- Gd2MoO12Se3 in P-1: DFT-r2SCAN bulk modulus divided by modulus of rigidity 2.09, speed of longitudinal sound waves 4.74 km s⁻¹, shear wave velocity 2.56 km s⁻¹, Debye-averaged speed of sound 2.86 km s⁻¹, θ_Debye 357 K, lower limit of lattice thermal conductivity 0.97 W/mK
- Al2Se3 in Cc: DFT-r2SCAN 1D u_rms(Al) at 298 K 0.104 angstrom, 1D u_rms(Se) at 298 K 0.109 angstrom
- pyrite PtN2, vacancy on the N sublattice (V_N): r2SCAN with HSE06 band edges (remark: further charges may be stable) number of unpaired electrons (q = +1) 0.00, number of unpaired electrons (q = 0) 1, number of unpaired electrons (q = -1) 0.00, number of unpaired electrons (q = -2) 1
- NaAs3O4I2 in Amm2, at 2 GPa: DFT-HSE06 calculated minimum vertical band gap 1.850 eV, hole effective mass (harmonic mean over directions) 0.498 mₑ
- NbFeB in Pnma: DFT-r2SCAN spontaneous magnetization 0.67 T, spin polarisation at the Fermi level -18 %
- ZnAg2Sr in R-3m: DFT-PBEsol Debye characteristic temperature from elastic data 208.2 K
- InTi2N in R3m: AM05 average volume per atom 14.1 Å3/atom
- Al3RuMg2 in P6_3/mmc: DFT-r2SCAN electric field gradient Vzz at Mg 0.66 ×10²¹ V/m², asymmetry parameter η of the Mg EFG tensor 0.00, Mg NQCC (absolute value) 3.19 MHz, highest NQR transition frequency for Mg 0.956 MHz, electric field gradient Vzz at Ru -1.42 ×10²¹ V/m², asymmetry parameter η of the Ru EFG tensor 0.00
- Zn2P2S6 in C2/m, N substituting for S (N_S), site 8j at 0.25 0.33 0.25: r2SCAN+rVV10 with HSE06 band edges (remark: further charges may be stable) (+/−) transition level above the valence band 0.53 eV, (+/−) transition level below the conduction band 2.65 eV
- Zn2MgSe3 in Cc: G0W0 from r2SCAN calculated difference between the direct and fundamental G0W0 band gaps without excitonic effects 0.00 eV
- Mn3B4 in Immm: DFT-r2SCAN unscreened plasma energy of the conduction electrons 3.92 eV, smallest principal Drude plasma energy ħω_p 3.13 eV, opaque-surface solar absorptance α_sol 44 %, daylight transmission at 10 nm thickness 24 %, width of the photon-energy range with hyperbolic dispersion 0.00 eV, ⟨ε2^inter⟩ (800–2500 nm) 34
- Rh2V5Ta in P-4m2, -2% biaxial strain in the (001) plane: PET-OMAD-S (machine-learned potential) E_strain 15.51 meV atom⁻¹, direction-averaged in-plane stress σip (positive for tension) -9.353 GPa
- In2O3 in P6_3/mmc, at 2 GPa: DFT (LDA) average volume per atom 12.9 Å3/atom; vs lab value: In2O3 (R-3c) at ambient pressure: volume 12.61 Å³/atom (diffraction)
- YCaSr2Te4 in P2/m: r2SCAN+rVV10 imaginary part of the dielectric constant due to interband transitions at 0.5 eV 0.20, imaginary part of the dielectric constant due to interband transitions at 0.75 eV 0.51, imaginary part of the dielectric constant due to interband transitions at 1 eV 1.5, imaginary part of the dielectric constant due to interband transitions at 1.25 eV 0.76, imaginary part of the dielectric constant due to interband transitions at 1.5 eV 0.58, imaginary part of the dielectric constant due to interband transitions at 2 eV 0.61
- In0.625Al0.375As0.9375P0.0625/Ga0.75In0.25As heterojunction, coherently strained to (001)-oriented InP: HSE06 + spin-orbit coupling conduction-band offset (Ga0.75In0.25As minus In0.625Al0.375As0.9375P0.0625) -0.301 eV, valence-band offset (In0.625Al0.375As0.9375P0.0625 minus Ga0.75In0.25As) -0.289 eV, calculated energy gap of In0.625Al0.375As0.9375P0.0625 1.199 eV, calculated energy gap of Ga0.75In0.25As 0.609 eV
- 2D heterostructure PtSTe/WSe2: r2SCAN+rVV10 interlayer binding energy 15.97 meV Å⁻², interfacial distance 3.703 angstrom, interface dipole Δ -0.021 eV